First-principles data

Crystal  Space group  System  Theory  Remark  Result  lab value
CuGa2Se4  No. 121  -  r2SCAN meta-GGA  -  convex hull distance ΔE_hull 35 meV/atom; atomization energy per atom 3.36 eV atom⁻¹; density of states at the Fermi level 0.57 per eV per atom; bare electronic specific heat coefficient γ 9.31 mJ/(mol K²); density 5.27 g/cm3  -
Bi2O2Se  No. 139  external pressure of 10 GPa  DFT (PBEsol)  -  298.15 K entropy 151.90 J/(mol K)  Bi2O2Se (I4/mmm): standard entropy 179.9 J/(mol K) (298 K, temperature dependence of measured decomposition pressure)
Ca5Mn4O9  No. 8  -  r²SCAN+U  -  constant-volume heat capacity at 50 K 45 J/(mol K); constant-volume heat capacity at 100 K 162 J/(mol K); constant-volume heat capacity at 200 K 319 J/(mol K); constant-volume heat capacity at 298 K 380 J/(mol K); constant-volume heat capacity at 600 K 430 J/(mol K); constant-volume heat capacity at 1000 K 441 J/(mol K)  -
Ti3VGa2C2  No. 156  -  r2SCAN meta-GGA  -  convex hull distance ΔE_hull 6 meV/atom; atomization energy per atom 5.73 eV atom⁻¹; density of states at the Fermi level 0.43 per eV per atom; bare electronic specific heat coefficient γ 8.16 mJ/(mol K²); density 5.67 g/cm3  -
MnFe3Al2  Cmmm  at 8 GPa  PBEsol+DMFT  -  γ_el 59.220 mJ/(mol K²)  -
Fe3InSn2  P6/mmm  -  PBEsol+DMFT  not the ground state  γ_el 196.20 mJ/(mol K²)  -
InSiS3  No. 162  -  r²SCAN+rVV10  -  S_vib at 50 K 13.5 J/(mol K); S_vib at 100 K 41.0 J/(mol K); S_vib at 200 K 94.0 J/(mol K); S_vib at 298 K 134.5 J/(mol K); S_vib at 600 K 215.0 J/(mol K); S_vib at 1000 K 277.0 J/(mol K)  -
Ir2VAl  P4/mmm  -  r2SCAN meta-GGA  -  convex hull distance ΔE_hull 10 meV/atom; atomization energy per atom 6.44 eV atom⁻¹; density of states at the Fermi level 0.39 per eV per atom; bare electronic specific heat coefficient γ 3.64 mJ/(mol K²); density 14.09 g/cm3; ΔE_f with SOC -0.795 eV atom⁻¹  -
Sc2Pt2BiSb  No. 115  -  PET-OMAD-S (machine-learned potential)  -  mean linear expansion coefficient α at 300 K 9.741 ppm/K; Grüneisen constant γ at 300 K 1.779; heat capacity C_p at 300 K 144.90 J/(mol K); 298.15 K entropy 220.32 J/(mol K)  -
Ti2NbMo  F-43m  -  r2SCAN meta-GGA  -  convex hull distance ΔE_hull 33 meV/atom; atomization energy per atom 5.39 eV atom⁻¹; density of states at the Fermi level 1.02 per eV per atom; bare electronic specific heat coefficient γ 9.60 mJ/(mol K²); density 7.00 g/cm3  -
Sr2Ga3  No. 63  -  r²SCAN, harmonic, at constant volume  -  harmonic heat capacity C_V at 298 K (r2SCAN) 121.0 J/(mol K)  -
NbRhSb  No. 216  -  DFT (PBEsol)  doubtful: the smearing may have much effect on the result  heat capacity C_p at 300 K 75.15 J/(mol K); 298.15 K entropy 115.11 J/(mol K)  -
Ca3ZnAl  Cmcm  -  r2SCAN meta-GGA  -  convex hull distance ΔE_hull 41 meV/atom; atomization energy per atom 2.46 eV atom⁻¹; density of states at the Fermi level 0.58 per eV per atom; bare electronic specific heat coefficient γ 6.85 mJ/(mol K²); density 2.46 g/cm3  -
Y9In3N2  No. 164  -  r2SCAN meta-GGA  -  constant-volume heat capacity at 50 K 132 J/(mol K); constant-volume heat capacity at 100 K 241 J/(mol K); constant-volume heat capacity at 200 K 308 J/(mol K); constant-volume heat capacity at 298 K 329 J/(mol K); constant-volume heat capacity at 600 K 344 J/(mol K); constant-volume heat capacity at 1000 K 347 J/(mol K)  -
LaTiO3  No. 12  -  PBEsol+DMFT  -  γ_el 3.935 mJ/(mol K²)  -
VFeGaC  No. 164  -  r2SCAN meta-GGA  -  convex hull distance ΔE_hull 129 meV/atom; atomization energy per atom 5.18 eV atom⁻¹; density of states at the Fermi level 0.40 per eV per atom; bare electronic specific heat coefficient γ 3.80 mJ/(mol K²); density 6.97 g/cm3  -
RhO2  P42/mnm  -  r2SCAN meta-GGA  -  convex hull distance ΔE_hull 0.0 meV/atom; atomization energy per atom 4.66 eV atom⁻¹; density of states at the Fermi level 0.44 per eV per atom; bare electronic specific heat coefficient γ 3.09 mJ/(mol K²); density 7.18 g/cm3  density 7.2 g/cm³ (tetragonal, 298 K)
Ag5Zn2Al4  No. 12  -  r2SCAN meta-GGA  -  convex hull distance ΔE_hull 36 meV/atom; atomization energy per atom 2.89 eV atom⁻¹; density of states at the Fermi level 0.27 per eV per atom; bare electronic specific heat coefficient γ 6.9 mJ/(mol K²); density 7.10 g/cm3  -
Ca3NF3  No. 221  -  DFT (PBEsol)  -  frequency of the lowest Γ-point optical mode (negative values denote imaginary frequencies) 139.0 cm^-1; ε_∞ (isotropic average) 3.439; mean linear expansion coefficient α at 300 K 13.05 ppm/K; Grüneisen constant γ at 300 K 1.346; heat capacity C_p at 300 K 155.47 J/(mol K); 298.15 K entropy 170.80 J/(mol K)  -
Na3TcCl8  No. 21  -  r²SCAN+rVV10  -  convex hull distance ΔE_hull 108 meV/atom; atomization energy per atom 3.16 eV atom⁻¹; density of states at the Fermi level 0.32 per eV per atom; bare electronic specific heat coefficient γ 9.1 mJ/(mol K²); density 2.46 g/cm3  -
MgTiAu2  No. 47  -  r2SCAN meta-GGA  -  convex hull distance ΔE_hull 22 meV/atom; atomization energy per atom 3.83 eV atom⁻¹; density of states at the Fermi level 0.52 per eV per atom; bare electronic specific heat coefficient γ 4.84 mJ/(mol K²); density 11.24 g/cm3; ΔE_f with SOC -0.546 eV atom⁻¹  -
Ba2NiUO6  No. 225  -  r²SCAN+U  -  constant-volume heat capacity at 50 K 51 J/(mol K); constant-volume heat capacity at 100 K 114 J/(mol K); constant-volume heat capacity at 200 K 182 J/(mol K); constant-volume heat capacity at 298 K 211 J/(mol K); constant-volume heat capacity at 600 K 238 J/(mol K); constant-volume heat capacity at 1000 K 245 J/(mol K)  -
Ta3Ga2N  No. 213  -  r2SCAN meta-GGA  -  convex hull distance ΔE_hull 52 meV/atom; atomization energy per atom 6.34 eV atom⁻¹; density of states at the Fermi level 0.26 per eV per atom; bare electronic specific heat coefficient γ 3.66 mJ/(mol K²); density 13.6 g/cm3; ΔE_f with SOC -0.620 eV atom⁻¹  -
Co4PdCu  P-6  +1.6% uniaxial strain along [11-20]  PBEsol+DMFT  -  γ_el 172.26 mJ/(mol K²)  -